Calculated properties

Within DFT (r2SCAN), La2Ni2Zn (Immm) is found to have a mean atomic volume of 20.3 Å³ per atom. Within DFT (r2SCAN), Dy3GaS6 (Cmc2_1) is found to have a mean atomic volume of 22.7 Å³ per atom. LiBeB2N3 (Cm) was studied in DFT (PBE), where its mean atomic volume equals 9.9 Å³ per atom. Within r2SCAN+rVV10, Cs4FeS5 (P-1) is found to have a mean atomic volume of 35.5 Å³ per atom. Within DFT (PBEsol), HfZrNb2N4 (I-4m2) is found to have a mean atomic volume of 11.0 Å³ per atom. Within r2SCAN+rVV10, Au2InGa2Sn (R3m) is found to have a mean atomic volume of 21.4 Å³ per atom. Experimentally, K3Sb (Fm-3m) has a volume of 38.29 Å³/atom (diffraction). Within PET-MAD-S 1.6 (machine-learned potential), cubic K3Sb (Fm-3m) is found to have a mean atomic volume of 37.4 Å³ per atom. ThCr2Si2-type Co2ScSi2 was studied in DFT (PBEsol), where its mean atomic volume equals 13.3 Å³ per atom. Within DFT (r2SCAN), ZrCrSi (Pnma) is found to have a mean atomic volume of 16.4 Å³ per atom. Sc2AlN3 (I4/mmm) was studied in SevenNet-l3i5+D3(BJ) (machine-learned potential), where its mean atomic volume equals 10.4 Å³ per atom. Within DFT (PBE), KMnI3 (Pnma) is found to have a mean atomic volume of 37.2 Å³ per atom. luzonite-type InGa3P4 (P-43m) was studied in DFT (LDA), where its mean atomic volume equals 21.1 Å³ per atom. As measured, HfIr3 (Pm-3m) has a volume of 15.13 Å³/atom (diffraction). Cu3Au-type HfIr3 was studied in LAK, where its mean atomic volume equals 15.7 Å³ per atom. Within DFT (PBEsol), MnCoNi2 (Pmmm) (+1.5% equibiaxial strain in (010)) is found to have a mean atomic volume of 10.8 Å³ per atom. KMn2Se3 (C2/m) was studied in r2SCAN+rVV10, where its mean atomic volume equals 28.3 Å³ per atom. AcHO (F-43m) was studied in r2SCAN+D4, where its mean atomic volume equals 16.9 Å³ per atom. Experiment gives CdSe (P63mc) a volume of 28.05 Å³/atom (diffraction). wurtzite CdSe was studied in bond-order (force field), where its mean atomic volume equals 27.6 Å³ per atom. Experimentally, CdTe (F-43m) has a volume of 34.01 Å³/atom (diffraction). Within DFT (LDA), zinc-blende CdTe is found to have a mean atomic volume of 32.6 Å³ per atom. Within DFT (r2SCAN), FeCoGa2 (Fm-3m) (without spin polarization) is found to have a mean atomic volume of 11.5 Å³ per atom. Within DFT (PBE), KFeSe2 (C2/c) is found to have a mean atomic volume of 28.2 Å³ per atom. Within r2SCAN+rVV10, Sr2CuO2F2 (I4/mmm) is found to have a mean atomic volume of 14.2 Å³ per atom. Within DFT (r2SCAN), In2Al3Ga3As8 (C2) is found to have a mean atomic volume of 24.2 Å³ per atom. YbAuAs (P6_3/mmc) was studied in DFT (r2SCAN), where its mean atomic volume equals 21.7 Å³ per atom. Within r2SCAN+rVV10, NpGeTe (I4/mmm) is found to have a mean atomic volume of 25.4 Å³ per atom.